Calculated properties

crystal	symmetry	case	experiment	functional	remark	result
BiZnO$_2$F	P4mm	-	-	r²SCAN+rVV10	-	vibrational free energy (50 K) 50 meV/atom; vibrational free energy (100 K) 47 meV/atom; vibrational free energy (200 K) 33 meV/atom; vibrational free energy (298 K) 10 meV/atom; vibrational free energy (600 K) -99 meV/atom; vibrational free energy (1000 K) -301 meV/atom
ordered Sn$_{0.25}$Ge$_{0.25}$Si$_{0.5}$O$_2$	P2	neutral silicon vacancy defect (site 1 of 2), 24-atom cell	-	DFT-HSE06	-	mean outward shift of the defect site's first shell of neighbours 0.177 Å; largest shift of a host atom 0.367 Å
Ti$_3$Ru$_{10}$B$_6$	P3m1	no spin	-	DFT-r2SCAN	-	volume 11.4 Å³ per atom
Sr$_3$MgTa$_2$O$_9$	P$\bar{3}$m1	-	-	DFT-r2SCAN	-	quadrupole coupling size (Ta) 237 MHz; highest NQR line (Ta) 50.9 MHz
Ti$_6$CO$_3$N$_2$	C2/m	-	-	DFT-HSE06	-	computed band gap 0.00 eV
SrPt$_4$ZnSb	R$\bar{3}$	-	-	DFT-r2SCAN	metallic, and in good metals electrons carry most of the heat	bulk over shear modulus 3.22; longitudinal sound speed 3.93 km/s; transverse sound speed 1.84 km/s; mean sound speed 2.07 km/s; Debye temperature 233 K; minimum lattice thermal conductivity 0.60 W/(m K)
Li2O	Pnma	-1% uniaxial strain along [010]	unstrained Li2O (Fm-3m): electronic permittivity 2.68 (infrared reflectivity); unstrained Li2O (antifluorite (C1), Fm-3m): refractive index 1.644 (at 589 nm)	DFT-r2SCAN	-	lowest optical phonon at the zone centre (negative if imaginary) 160.9 cm⁻¹; mean electronic relative permittivity 2.867; long-wavelength refractive index (mean over directions) 1.693
ReF6	R-3	-	-	rVV10	-	density of states within about 0.2 eV of the Fermi level 1.028 states/eV per atom; spin polarisation near the Fermi level 99.94 %; largest spin moment on one atom 0.543 μB
RaMnN2	Cmce	-	-	DFT-r2SCAN	-	energy of formation -0.72 eV per atom
Cs$_2$SiB$_4$O$_9$	C2	-	-	DFT-r2SCAN	-	electron density of states mass 0.60 m_e; effective density of conduction states at 300 K 1.2e+19 per cm³; distance to the next conduction band 1.19 eV; hole mass 17 m_e; hole density of states mass 18 m_e; effective density of valence states at 300 K 1.9e+21 per cm³
CaLaAuSn	F$\bar{4}$3m	neutral antisite gold on the calcium sublattice, 32-atom cell, from the pure elements	-	r²SCAN+SOC	-	defect formation energy 1.44 eV
Sc$_2$Mn$_2$Sn$_2$C	C2/m	-	-	DFT-r2SCAN	-	shear modulus 38.6 GPa; Young's modulus 99.7 GPa; Poisson ratio 0.29; density 5.97 g/cm³; hydrostatic bulk modulus 77.9 GPa; universal anisotropy index 1.6
Ni$_5$O$_4$(AsO$_4$)$_2$	C2	-	-	r²SCAN+U shifted to the HSE06 gap	-	computed onset above band gap 0.35 eV; onset of direct absorption at 10 per μm 1.58 eV; direct absorption at 589 nm 0.75 per μm; efficiency of an ideal solar cell 0.5 μm thick by direct absorption 20.2 %
CaZn$_3$O$_4$	Cm	zinc vacancy defect, site 2a at 0.24 0 0.89, in the growth that favours it most	-	r²SCAN with HSE06 band edges	further charges may be stable	formation energy with Fermi level in mid gap 3.14 eV
Li$_2$PbGeS$_4$	I$\bar{4}$2m	-	-	DFT-r2SCAN	-	energy of formation -0.97 eV per atom
GaAl$_2$Sb$_3$	Cc	gallium-site iron, in the growth that favours it most	-	r²SCAN+rVV10 with HSE06 band edges	-	formation energy with Fermi level in mid gap 1.22 eV